* sulvanite-type copper tantalum telluride: GGA-PBEsol energy of formation -0.22 eV per atom
* orthorhombic Ga₇Si₂P₇ (Pmm2): r²SCAN mean electron mass 0.44 electron masses
* orthorhombic Cs₂Au₂SeS (Amm2): r²SCAN calculated band gap 2.15 eV
* K2BeFeF6 (I4/mmm): r²SCAN+U net moment 0.00 μB per atom
* monoclinic Li₂MnCl₄ (C2/m): r²SCAN calculated least direct gap 3.60 eV
* monoclinic Sn₆SiF₁₆ (C2/c): r²SCAN+rVV10 energy of formation -2.68 eV per atom
* monoclinic RbBiS₂ (P2₁/c): r²SCAN+rVV10 calculated band gap 2.00 eV [expt.: RbBiS2 (R-3m): band gap = 1.36 eV (300 K, thermal gap)]
* YScIn2N4 (R-3m): GGA-PBEsol elastic constant C13 98.48 GPa, elastic constant C33 327.9 GPa, elastic constant C44 76.82 GPa, Poisson's ratio (Hill average) 0.276, longitudinal speed of sound in a polycrystal 6.731 km/s, transverse speed of sound in a polycrystal 3.744 km/s
* CuAlO2, doped with 10^16 cm⁻³ Li, grown at 1100 °C with anion share 1 and copper share 0: HSE06 defect energies in mass-action equilibrium log10 of the solubility per cm³ 18.27, supersaturation -0.619 eV
* cubic Li₂CuSb (F4̄3m), under uniaxial strain of +2% in the [111] direction, other dimensions fixed: GGA-PBEsol hole mass (harmonic mean over directions) 0.138 m_e, energy relative to the unstrained cell 2.373 meV/atom, uniaxial stress, positive in tension 2.610 GPa
* rhombohedral Ga₂CO(112̄0) (R3m), 4.9 Å thick layer: GGA-PBE (remark: doubtful: so small a gap may close between the k-points) calculated band gap 0.02 eV
* AlB3N4 (Pmm2): GLLB-SC calculated band gap 4.62 eV